First-principles data

Within DFT-LDA, CsCl-type RhGa is found to have a formation energy of -0.71 eV/atom. Experimentally, it has a formation enthalpy of -146 kJ/mol (by direct synthesis calorimetry).
Within PBEsol+DMFT, CrIr3 (Pm-3m) is found to have a largest lasting moment of a d shell in the paramagnet of 1.065 μB, a largest instantaneous moment of a d shell of 2.302 μB and a mass enhancement of the quasiparticles of 1.777.
Ir3Co (Pm-3m, No. 221) was studied in rSCAN (remark: doubtful: a missing or small moment may come from starting with too little spin, or none), where its volume equals 13.3 Å³/atom.
Rb2MnSnBr6 (Fm-3m, No. 225) was studied in r2SCAN+U+rVV10, where its mean electron effective mass equals 0.38 m_e.
Ba3AlS4Br (Pnma) was studied in r2SCAN+rVV10, where its elastic constant (C11) equals 73.0 GPa, its elastic constant (C12) equals 27.2 GPa, its elastic constant (C13) equals 28.9 GPa, its elastic constant (C22) equals 92.7 GPa, its elastic constant (C23) equals 36.1 GPa and its elastic constant (C33) equals 62.9 GPa.
Within GGA-PBEsol, AlGaNb2O8 (Cm, No. 8) is found to have a lowest optical phonon at the zone centre (negative if imaginary) of 112.6 cm⁻¹, a mean electronic relative permittivity of 4.380 and a long-wavelength refractive index (mean over directions) of 2.093.
Within r2SCAN+rVV10, Ni (111) grown on rhombohedral Al2O3 (0001) (remark: this method failed a lab check: work of separation) is found to have a work of separation of 1.21 J/m².
Within r2SCAN+rVV10 shifted to the HSE06 gap, RbNaHfS3 (C2/c, No. 15) is found to have a refractive index at long wavelengths of 2.11, an electronic permittivity of 4.46, a refractive index at 589 nm of 2.22, a birefringence at long wavelengths of 0.144, a birefringence at 589 nm of 0.196 and a Abbe number of 12.
UFe4P12 (Im-3) was studied in r²SCAN, where its magnetisation equals 0.10 T. Measurements on it find a net moment of 0.0765 μB/atom (by high-field magnetisation).
Ti3Mn2Ir (P4/mmm) was studied in r²SCAN, where its site moments (Mn) equals 1.10 μB and its site moments (Ir) equals 0.04 μB.
ScNiGaN (P4/nmm, No. 129) was studied in r²SCAN, where its quadrupole coupling size (Ni) equals 13.7 MHz, its highest NQR line (Ni) equals 6.84 MHz, its field gradient Vzz (Ga) equals -6.04 ×10²¹ V/m², its field gradient's asymmetry (Ga) equals 0.00, its quadrupole coupling size (Ga) equals 25.0 MHz and its highest NQR line (Ga) equals 12.5 MHz.
Within r2SCAN+rVV10, Ag2CuTaTe4(110) surface (P-42m, No. 111) is found to have a surface energy of 0.56 J/m2.
LuB3O6 (Ibam, No. 72) was studied in r²SCAN, where its net magnetic moment equals 0.00 μB/atom.
In4Sn4Bi3Sb (P-43m) was studied in r²SCAN, where its lattice constant a equals 7.368 Å, its density equals 6.986 g/cm³, its mean distance to the nearest neighbour equals 3.168 Å, its shortest distance from Bi to its first shell of neighbours equals 3.214 Å and its longest distance from Bi to its first shell of neighbours equals 3.214 Å.
Within r²SCAN, Zr4PdSn (P4/mcc, No. 124) is found to have a quadrupole coupling size (Pd) of 15.5 MHz, a highest NQR line (Pd) of 4.65 MHz, a field gradient Vzz (Sn) of 18.6 ×10²¹ V/m² and a field gradient's asymmetry (Sn) of 0.00.
V2Al3 (C2/m, No. 12) (+2% [001] uniaxial strain) was studied in DFT-LDA, where its density of states within about 0.2 eV of the Fermi level equals 0.433 states/eV per atom.
Within r2SCAN with HSE06 band edges, a La atom occupying a Sr lattice site (La_{Sr}) in Sr2CuO2Br (R-3m, No. 166) (at the chemical potential limit most favorable to the defect) is found to have a formation energy with Fermi level in mid gap of 1.07 eV.
Within r²SCAN, Ru2NbIn (Fm-3m, No. 225) is found to have a colour CIELAB (L*) of 80, a colour CIELAB (a*) of 3, a colour CIELAB (b*) of -8 and a colour CIELAB (C*) of 9.
Mg2Cu7Al12 (P-6) was studied in r²SCAN, where its resistivity times mean free path along worst axis equals 26.6 ×10⁻¹⁶ Ω m².
Within r²SCAN, Gd2AgSi3 (Imm2, No. 44) is found to have a states at the Fermi level of 0.38 per eV per atom.
Ba2NpTaO6 (C2/m, No. 12) was studied in r2SCAN+U, where its sizes of spin moments (with spin-orbit coupling, Np) equals 3.20 μB.
Within r2SCAN+rVV10, InGa2NpCl6 (R3) is found to have an energy above hull of 168 meV/atom, a cohesive energy of 3.59 eV/atom, a density of 4.04 g/cm³ and a formation energy with spin-orbit coupling of -1.413 eV/atom.
Within r²SCAN, NaH2AsO4·H2O (P2_12_12_1, No. 19) is found to have an electrons per atom (filled shells, H 1s) of 0.4, a band centre from the valence band top (filled shells, H 1s) of -5.86 eV, an electrons per atom (filled shells, As 4s) of 0.6, a band centre from the valence band top (filled shells, As 4s) of -8.30 eV, an electrons per atom (filled shells, As 4p) of 1.2 and a band centre from the valence band top (filled shells, As 4p) of -4.25 eV.
Within r²SCAN, Li5OsO5 (C2/m, No. 12) is found to have a largest spin moment within a sphere of 1.22 μB.